First-principles data

| Compound | Space group | System | lab value | Theory | Result |
|---|---|---|---|---|---|
| ThCr2Si2-type SrCo2Si2 | I4/mmm | - | - | PET-OMAD-S (machine-learned potential) | lowest q = 0 optical phonon frequency ν_opt (minus sign if imaginary) 163.3 cm-1; average linear thermal expansion coefficient at 300 K 10.49 ppm/K; heat-capacity-weighted average of the mode Grüneisen parameters at 300 K 1.104; isobaric heat capacity Cp at T = 300 K 110.40 J/(mol K); S at 298.15 K 125.45 J/(mol K) |
| half-Heusler NiScSb | - | - | - | PBEsol | lowest q = 0 optical phonon frequency ν_opt (minus sign if imaginary) 204.5 cm-1; average linear thermal expansion coefficient at 300 K 9.747 ppm/K; heat-capacity-weighted average of the mode Grüneisen parameters at 300 K 1.597; isobaric heat capacity Cp at T = 300 K 70.65 J/(mol K); S at 298.15 K 89.85 J/(mol K) |
| InI | No. 63 | - | linear thermal expansion coefficient = 21 10⁻⁶/K (along b, 295 K, room-temperature value quoted from Sidorov et al.), heat capacity = 51.9 J/(mol K) (298 K), standard entropy = 130 J/(mol K) (298 K) | PBEsol | lowest q = 0 optical phonon frequency ν_opt (minus sign if imaginary) 23.94 cm-1; average linear thermal expansion coefficient at 300 K 39.32 ppm/K; heat-capacity-weighted average of the mode Grüneisen parameters at 300 K 2.097; isobaric heat capacity Cp at T = 300 K 53.20 J/(mol K); S at 298.15 K 116.92 J/(mol K) |
| AlRu | No. 198 | - | - | PBEsol | lowest q = 0 optical phonon frequency ν_opt (minus sign if imaginary) 117.7 cm-1; average linear thermal expansion coefficient at 300 K 7.680 ppm/K; heat-capacity-weighted average of the mode Grüneisen parameters at 300 K 1.722; isobaric heat capacity Cp at T = 300 K 45.84 J/(mol K); S at 298.15 K 51.92 J/(mol K) |
| 3R-CaGe2 | R-3m | - | - | PBEsol | lowest q = 0 optical phonon frequency ν_opt (minus sign if imaginary) 143.1 cm-1; average linear thermal expansion coefficient at 300 K 12.25 ppm/K; in-plane (⊥ c) coefficient of linear thermal expansion at 300 K 10.71 ppm/K; linear expansion coefficient α∥c at 300 K 15.33 ppm/K; heat-capacity-weighted average of the mode Grüneisen parameters at 300 K 1.204; isobaric heat capacity Cp at T = 300 K 72.21 J/(mol K) |
| cubic Laves phase Ir2La | - | - | - | PET-OMAD-S (machine-learned potential) | lowest q = 0 optical phonon frequency ν_opt (minus sign if imaginary) 52.38 cm-1; average linear thermal expansion coefficient at 300 K 9.026 ppm/K; heat-capacity-weighted average of the mode Grüneisen parameters at 300 K 2.178; isobaric heat capacity Cp at T = 300 K 74.55 J/(mol K); S at 298.15 K 136.02 J/(mol K) |
| FeSi-type AlPd | - | - | - | PBEsol | lowest q = 0 optical phonon frequency ν_opt (minus sign if imaginary) 131.1 cm-1; average linear thermal expansion coefficient at 300 K 10.48 ppm/K; heat-capacity-weighted average of the mode Grüneisen parameters at 300 K 1.971; isobaric heat capacity Cp at T = 300 K 46.60 J/(mol K); S at 298.15 K 57.04 J/(mol K) |
| TaHf2C2N | No. 164 | - | - | PBEsol | lowest q = 0 optical phonon frequency ν_opt (minus sign if imaginary) 108.6 cm-1; average linear thermal expansion coefficient at 300 K 5.290 ppm/K; in-plane (⊥ c) coefficient of linear thermal expansion at 300 K 4.805 ppm/K; linear expansion coefficient α∥c at 300 K 6.260 ppm/K; heat-capacity-weighted average of the mode Grüneisen parameters at 300 K 1.698; isobaric heat capacity Cp at T = 300 K 114.72 J/(mol K) |
| hcp Hf | P63/mmc | at 6 GPa | Hf (P63/mmc) at ambient pressure: Grüneisen parameter = 0.98, standard entropy = 43.6 J/(mol K) (298 K); Hf (hcp, P63/mmc) at ambient pressure: heat capacity = 25 J/(mol K); Hf (α (hcp), P63/mmc) at ambient pressure: linear thermal expansion coefficient = 5.9 10⁻⁶/K (273 to 873 K, isotropic average) | PBEsol | lowest q = 0 optical phonon frequency ν_opt (minus sign if imaginary) 77.03 cm-1; average linear thermal expansion coefficient at 300 K 4.954 ppm/K; heat-capacity-weighted average of the mode Grüneisen parameters at 300 K 0.992; isobaric heat capacity Cp at T = 300 K 25.04 J/(mol K); S at 298.15 K 43.68 J/(mol K) |
| hcp Y | No. 194 | - | linear thermal expansion coefficient = 10.6 10⁻⁶/K (hcp), Grüneisen parameter = 0.89, heat capacity = 26.4 J/(mol K) (hcp, 293 K), standard entropy = 10.62 cal/(mol K) (SOL-A, 298 K) | PBEsol | lowest q = 0 optical phonon frequency ν_opt (minus sign if imaginary) 87.96 cm-1; average linear thermal expansion coefficient at 300 K 7.192 ppm/K; heat-capacity-weighted average of the mode Grüneisen parameters at 300 K 0.671; isobaric heat capacity Cp at T = 300 K 25.73 J/(mol K); S at 298.15 K 44.37 J/(mol K) |
| KSnP | P63mc | - | - | PBEsol | lowest q = 0 optical phonon frequency ν_opt (minus sign if imaginary) 40.99 cm-1; average linear thermal expansion coefficient at 300 K 15.88 ppm/K; in-plane (⊥ c) coefficient of linear thermal expansion at 300 K 10.49 ppm/K; linear expansion coefficient α∥c at 300 K 26.66 ppm/K; heat-capacity-weighted average of the mode Grüneisen parameters at 300 K 1.079; isobaric heat capacity Cp at T = 300 K 71.70 J/(mol K) |
| cubic BaF2 | - | - | Grüneisen parameter = 1.8, heat capacity = 71.21 J/(mol K) (fluorite, 298 K), standard entropy = 23.03 cal/(mol K) (298 K) | PET-OMAD-S (machine-learned potential) | lowest q = 0 optical phonon frequency ν_opt (minus sign if imaginary) 174.5 cm-1; average linear thermal expansion coefficient at 300 K 20.80 ppm/K; heat-capacity-weighted average of the mode Grüneisen parameters at 300 K 1.918; isobaric heat capacity Cp at T = 300 K 72.60 J/(mol K); S at 298.15 K 98.97 J/(mol K) |
| α-AlF3 | - | - | heat capacity = 75.1 J/(mol K) (298 K) | PBEsol | lowest q = 0 optical phonon frequency ν_opt (minus sign if imaginary) 97.31 cm-1; average linear thermal expansion coefficient at 300 K 20.32 ppm/K; in-plane (⊥ c) coefficient of linear thermal expansion at 300 K 29.31 ppm/K; linear expansion coefficient α∥c at 300 K 2.342 ppm/K; heat-capacity-weighted average of the mode Grüneisen parameters at 300 K 0.709; isobaric heat capacity Cp at T = 300 K 75.88 J/(mol K) |
| InBP2 | No. 156 | - | - | PBEsol | lowest q = 0 optical phonon frequency ν_opt (minus sign if imaginary) 69.26 cm-1; average linear thermal expansion coefficient at 300 K 3.698 ppm/K; in-plane (⊥ c) coefficient of linear thermal expansion at 300 K 3.181 ppm/K; linear expansion coefficient α∥c at 300 K 4.733 ppm/K; heat-capacity-weighted average of the mode Grüneisen parameters at 300 K 0.481; isobaric heat capacity Cp at T = 300 K 82.28 J/(mol K) |
| BAlPSb | No. 156 | - | - | PET-OMAD-S (machine-learned potential) | lowest q = 0 optical phonon frequency ν_opt (minus sign if imaginary) 80.58 cm-1; average linear thermal expansion coefficient at 300 K 5.128 ppm/K; in-plane (⊥ c) coefficient of linear thermal expansion at 300 K -7.190 ppm/K; linear expansion coefficient α∥c at 300 K 29.76 ppm/K; heat-capacity-weighted average of the mode Grüneisen parameters at 300 K 0.780; isobaric heat capacity Cp at T = 300 K 79.68 J/(mol K) |
| Ga2PN | P3m1 | - | - | PET-OMAD-S (machine-learned potential) | lowest q = 0 optical phonon frequency ν_opt (minus sign if imaginary) 90.56 cm-1; average linear thermal expansion coefficient at 300 K 5.508 ppm/K; in-plane (⊥ c) coefficient of linear thermal expansion at 300 K 2.287 ppm/K; linear expansion coefficient α∥c at 300 K 11.95 ppm/K; heat-capacity-weighted average of the mode Grüneisen parameters at 300 K 0.804; isobaric heat capacity Cp at T = 300 K 82.80 J/(mol K) |
| A15 W3Si | - | - | - | PBEsol | lowest q = 0 optical phonon frequency ν_opt (minus sign if imaginary) 108.8 cm-1; average linear thermal expansion coefficient at 300 K 5.673 ppm/K; heat-capacity-weighted average of the mode Grüneisen parameters at 300 K 1.942; isobaric heat capacity Cp at T = 300 K 93.96 J/(mol K); S at 298.15 K 121.44 J/(mol K) |
| half-Heusler LuNiSb | F-43m | - | - | PET-OMAD-S (machine-learned potential) | lowest q = 0 optical phonon frequency ν_opt (minus sign if imaginary) 156.0 cm-1; average linear thermal expansion coefficient at 300 K 11.22 ppm/K; heat-capacity-weighted average of the mode Grüneisen parameters at 300 K 1.738; isobaric heat capacity Cp at T = 300 K 73.17 J/(mol K); S at 298.15 K 112.32 J/(mol K) |
| MgGeN2 | No. 122 | - | - | PET-OMAD-S (machine-learned potential) | lowest q = 0 optical phonon frequency ν_opt (minus sign if imaginary) 244.6 cm-1; average linear thermal expansion coefficient at 300 K 4.159 ppm/K; heat-capacity-weighted average of the mode Grüneisen parameters at 300 K 0.764; isobaric heat capacity Cp at T = 300 K 69.92 J/(mol K); S at 298.15 K 59.80 J/(mol K) |
| defect chalcopyrite Al2HgSe4 | - | - | - | PBEsol | lowest q = 0 optical phonon frequency ν_opt (minus sign if imaginary) 50.05 cm-1; average linear thermal expansion coefficient at 300 K 8.820 ppm/K; heat-capacity-weighted average of the mode Grüneisen parameters at 300 K 0.640; isobaric heat capacity Cp at T = 300 K 161.84 J/(mol K); S at 298.15 K 255.15 J/(mol K) |
| In2Au | No. 225 | P = 4 GPa | - | PET-OMAD-S (machine-learned potential) | lowest q = 0 optical phonon frequency ν_opt (minus sign if imaginary) 130.5 cm-1; average linear thermal expansion coefficient at 300 K 17.79 ppm/K; heat-capacity-weighted average of the mode Grüneisen parameters at 300 K 2.645; isobaric heat capacity Cp at T = 300 K 76.08 J/(mol K); S at 298.15 K 133.59 J/(mol K) |
| Rh2CaGe2 | No. 139 | - | - | PET-OMAD-S (machine-learned potential) | lowest q = 0 optical phonon frequency ν_opt (minus sign if imaginary) 138.4 cm-1; average linear thermal expansion coefficient at 300 K 10.72 ppm/K; heat-capacity-weighted average of the mode Grüneisen parameters at 300 K 1.581; isobaric heat capacity Cp at T = 300 K 118.75 J/(mol K); S at 298.15 K 161.05 J/(mol K) |
| cubic perovskite MgKF3 | - | - | Grüneisen parameter = 1.6 | PBEsol | lowest q = 0 optical phonon frequency ν_opt (minus sign if imaginary) 143.7 cm-1; average linear thermal expansion coefficient at 300 K 18.53 ppm/K; heat-capacity-weighted average of the mode Grüneisen parameters at 300 K 1.434; isobaric heat capacity Cp at T = 300 K 110.65 J/(mol K); S at 298.15 K 124.45 J/(mol K) |
| Hf2Si | No. 140 | - | - | PET-OMAD-S (machine-learned potential) | lowest q = 0 optical phonon frequency ν_opt (minus sign if imaginary) 98.45 cm-1; average linear thermal expansion coefficient at 300 K 9.880 ppm/K; in-plane (⊥ c) coefficient of linear thermal expansion at 300 K 6.124 ppm/K; linear expansion coefficient α∥c at 300 K 17.39 ppm/K; heat-capacity-weighted average of the mode Grüneisen parameters at 300 K 1.756; isobaric heat capacity Cp at T = 300 K 70.59 J/(mol K) |